crystal  space group  case  expt.  functional  remark  result
CrIrSi2  P2_1/c  -  -  PET-OMat, harmonic, at constant volume, on a structure that the potential relaxed and DFT didn't  -  harmonic heat capacity at 298 K by a learned potential 87.2 J/(mol K)
Ni  Fm-3m  -  Sommerfeld coefficient = 7.28 mJ/(mol K²) (fcc, specific heat)  PBEsol+DMFT  -  electronic heat capacity coefficient γ 22.54 mJ/(mol K²)
BaPd8O16  Pc  -  -  r2SCAN  -  energy above hull 0.0 meV/atom; cohesive energy 3.94 eV/atom; states at Fermi level 0.32 per eV per atom; unenhanced Sommerfeld coefficient 18.8 mJ/(mol K²); density 6.66 g/cm³
amorphous Hf76Al12Zr12 oxide  -  -  -  r2SCAN+rVV10  a learned potential made the glass  vibrational entropy at 300 K 2.32 k_B per atom; zero-point energy 69.8 meV/atom
BaSrAuGe3  Fmmm  -  -  r2SCAN  -  energy above hull 3 meV/atom; cohesive energy 3.87 eV/atom; states at Fermi level 0.15 per eV per atom; unenhanced Sommerfeld coefficient 2.04 mJ/(mol K²); density 6.67 g/cm³; formation energy with spin-orbit coupling -0.732 eV/atom
RbLiGaF6  Imma  -  -  r2SCAN  -  energy above hull 97 meV/atom; cohesive energy 3.80 eV/atom; states at Fermi level 0.18 per eV per atom; unenhanced Sommerfeld coefficient 3.69 mJ/(mol K²); density 3.67 g/cm³
NpFeC2  Amm2  -  -  r2SCAN  -  energy above hull 38 meV/atom; cohesive energy 6.22 eV/atom; states at Fermi level 0.61 per eV per atom; unenhanced Sommerfeld coefficient 5.76 mJ/(mol K²); density 10.45 g/cm³; formation energy with spin-orbit coupling -0.138 eV/atom
BaCaMg2Ge2  P-3m1  -  -  r2SCAN  -  vibrational entropy (50 K) 31.8 J/(mol K); vibrational entropy (100 K) 86.4 J/(mol K); vibrational entropy (200 K) 169.8 J/(mol K); vibrational entropy (298 K) 224.4 J/(mol K); vibrational entropy (600 K) 326.4 J/(mol K); vibrational entropy (1000 K) 402.0 J/(mol K)
Y4CSe2S  P2/m  -  -  r2SCAN  -  energy above hull 1 meV/atom; cohesive energy 5.83 eV/atom; states at Fermi level 0.29 per eV per atom; unenhanced Sommerfeld coefficient 5.52 mJ/(mol K²); density 5.40 g/cm³
Ni2Sn3  P-3m1  -  -  PBEsol+DMFT  -  electronic heat capacity coefficient γ 6.620 mJ/(mol K²)
BaCe3S6  P2_1/m  -  -  r2SCAN+rVV10  -  energy above hull 8 meV/atom; cohesive energy 5.71 eV/atom; states at Fermi level 1.07 per eV per atom; unenhanced Sommerfeld coefficient 25.1 mJ/(mol K²); density 4.69 g/cm³
CaSnBi2  P4/mmm  -  -  r2SCAN+rVV10  -  energy above hull 122 meV/atom; cohesive energy 3.05 eV/atom; states at Fermi level 0.42 per eV per atom; unenhanced Sommerfeld coefficient 3.96 mJ/(mol K²); density 8.03 g/cm³; formation energy with spin-orbit coupling -0.363 eV/atom
FeRh3Zn2  P4/mmm  -  -  r2SCAN  -  energy above hull 0.0 meV/atom; cohesive energy 4.40 eV/atom; states at Fermi level 0.28 per eV per atom; unenhanced Sommerfeld coefficient 3.96 mJ/(mol K²); density 10.29 g/cm³
VCo3  Pm-3m  -  -  PBEsol+DMFT  -  electronic heat capacity coefficient γ 11.612 mJ/(mol K²)
Ir2S3  R-3c  -  Ir2S3 (Pbcn): standard entropy = 23.2 cal/(mol K) (298 K)  r2SCAN  -  vibrational entropy (50 K) 7.0 J/(mol K); vibrational entropy (100 K) 28.5 J/(mol K); vibrational entropy (200 K) 75.5 J/(mol K); vibrational entropy (298 K) 114.5 J/(mol K); vibrational entropy (600 K) 194.0 J/(mol K); vibrational entropy (1000 K) 256.0 J/(mol K)
MgZr3N  Pmmm  -  -  r2SCAN  -  energy above hull 50 meV/atom; cohesive energy 5.50 eV/atom; states at Fermi level 0.48 per eV per atom; unenhanced Sommerfeld coefficient 5.65 mJ/(mol K²); density 5.42 g/cm³
HfO2  P4_2/nmc  at 2.5 GPa  HfO2 (P21/c) at ambient pressure: heat capacity = 60.3 J/(mol K) (298.15 K, evaluated compilation); HfO2 (monoclinic, P21/c) at ambient pressure: linear thermal expansion coefficient = 6.5 10⁻⁶/K (273 to 673 K); HfO2 (monoclinic, baddeleyite type, P21/c) at ambient pressure: linear thermal expansion coefficient = 5.85 10⁻⁶/K; HfO2 (phase not stated) at ambient pressure: linear thermal expansion coefficient = 5.85 10⁻⁶/K  PET-OMAD-S (machine-learned potential)  -  lowest optical phonon at the zone centre (negative if imaginary) 103.5 cm⁻¹; mean linear thermal expansion coefficient at 300 K 11.12 10⁻⁶/K; thermal expansion coefficient across the c axis at 300 K 9.538 10⁻⁶/K; thermal expansion coefficient along the c axis at 300 K 14.30 10⁻⁶/K; mean Grüneisen parameter at 300 K 2.160; heat capacity at constant pressure at 300 K 58.23 J/(mol K)
SrGaO  R-3m  -  -  PET-MAD, harmonic, on a structure that the potential relaxed and DFT didn't  -  ratio of the lowest phonon gap's upper edge to its lower (1 if there is no gap) by a learned potential 1.2; zero-point energy by a learned potential 37.8 meV per atom; vibrational entropy at 298 K by a learned potential 90.0 J/(mol K)
NbW2Re4  I4mm  -  -  PBEsol+DMFT  -  electronic heat capacity coefficient γ 13.034 mJ/(mol K²)
Ca3SiSe5  P2_1/m  -  -  PET-MAD, harmonic, on a structure that the potential relaxed and DFT didn't  -  ratio of the lowest phonon gap's upper edge to its lower (1 if there is no gap) by a learned potential 1.26; zero-point energy by a learned potential 31.7 meV per atom; vibrational entropy at 298 K by a learned potential 316.8 J/(mol K)
Ba2UMg2As4  C2/m  -  -  r2SCAN+rVV10  -  energy above hull 14 meV/atom; cohesive energy 4.11 eV/atom; states at Fermi level 0.21 per eV per atom; unenhanced Sommerfeld coefficient 4.41 mJ/(mol K²); density 5.78 g/cm³; formation energy with spin-orbit coupling -1.183 eV/atom
amorphous B48C37H15 at 2.484 g/cm³  -  -  -  r2SCAN+rVV10  a learned potential made the glass; the glass is under strong stress  vibrational entropy at 300 K 0.694 k_B per atom; zero-point energy 162 meV/atom
TaMoN  P4/nmm  -  -  PBEsol+DMFT  -  electronic heat capacity coefficient γ 1.839 mJ/(mol K²)
HfZrW4  F-43m  -  -  r2SCAN  -  energy above hull 0.0 meV/atom; cohesive energy 7.47 eV/atom; states at Fermi level 0.37 per eV per atom; unenhanced Sommerfeld coefficient 5.28 mJ/(mol K²); density 15.15 g/cm³; formation energy with spin-orbit coupling -0.137 eV/atom
LaOBr  P4/nmm  -  -  r2SCAN  -  isochoric heat capacity (50 K) 24.0 J/(mol K); isochoric heat capacity (100 K) 43.8 J/(mol K); isochoric heat capacity (200 K) 61.2 J/(mol K); isochoric heat capacity (298 K) 67.5 J/(mol K); isochoric heat capacity (600 K) 72.9 J/(mol K); isochoric heat capacity (1000 K) 74.1 J/(mol K)
Sr2LaAu6  P6/mmm  -  -  r2SCAN  -  energy above hull 14 meV/atom; cohesive energy 3.93 eV/atom; states at Fermi level 0.47 per eV per atom; unenhanced Sommerfeld coefficient 9.99 mJ/(mol K²); density 11.05 g/cm³; formation energy with spin-orbit coupling -0.807 eV/atom
Ta2WMo  F-43m  -  -  PBEsol  -  lowest optical phonon at the zone centre (negative if imaginary) 162.1 cm⁻¹; mean linear thermal expansion coefficient at 300 K 5.487 10⁻⁶/K; mean Grüneisen parameter at 300 K 1.722; heat capacity at constant pressure at 300 K 97.48 J/(mol K); entropy at 298.15 K 134.48 J/(mol K)
RhCu  Pmmn  -  -  r2SCAN  -  energy above hull 62 meV/atom; cohesive energy 4.61 eV/atom; states at Fermi level 1.03 per eV per atom; unenhanced Sommerfeld coefficient 4.86 mJ/(mol K²); density 10.77 g/cm³
Zr2AuN  Cmcm  -  -  r2SCAN  -  energy above hull 0.0 meV/atom; cohesive energy 6.22 eV/atom; states at Fermi level 0.26 per eV per atom; unenhanced Sommerfeld coefficient 2.44 mJ/(mol K²); density 10.19 g/cm³; formation energy with spin-orbit coupling -1.341 eV/atom
Co6BeSi12  C2/m  element: Be  -  r2SCAN, harmonic, at constant volume  -  harmonic heat capacity at 298 K by r2SCAN 395 J/(mol K)
HfZrFeRh  F-43m  -  -  r2SCAN  -  energy above hull 79 meV/atom; cohesive energy 6.02 eV/atom; states at Fermi level 0.44 per eV per atom; unenhanced Sommerfeld coefficient 4.12 mJ/(mol K²); density 10.54 g/cm³; formation energy with spin-orbit coupling -0.487 eV/atom
Rb3K3HgF8  R-3m  -  -  r2SCAN  -  vibrational entropy (50 K) 74 J/(mol K); vibrational entropy (100 K) 204 J/(mol K); vibrational entropy (200 K) 410 J/(mol K); vibrational entropy (298 K) 546 J/(mol K); vibrational entropy (600 K) 801 J/(mol K); vibrational entropy (1000 K) 990 J/(mol K)